## lithium fluoride, cell and ions relaxed in r2SCAN+rVV10
r²SCAN results
ε∞: 2.00
measured: electronic permittivity 1.92

## alpha-gallium phosphate
r²SCAN results
ε∞: 2.60
ε0 − ε∞: 2.96
index of refraction (n): 1.61
linear birefringence: 0.018
reflectivity below the band gap: 0.055
αel: 6.39 Å³ per formula unit
measured: electronic permittivity 2.57 (optical), refractive index 1.603 (quartz type, at 589 nm)

## TiPN3 (C2/c, No. 15)
r²SCAN results
remark: has imaginary modes
ε∞: 9.57
index of refraction (n): 3.09
linear birefringence: 0.359
reflectivity below the band gap: 0.262
αel: 8.69 Å³ per formula unit
highest polar LO phonon frequency: 1075 cm-1

## Na3Ir2O6 (R-3)
r²SCAN shifted to the HSE06 gap results
ε∞: 12.8
birefringence in the long-wavelength limit: 3.206
Δn(589 nm): 0.660
optical absorption edge at 1 μm⁻¹ (direct transitions only): 1.07 eV
calculated onset energy in excess of the band gap Eg: 0.14 eV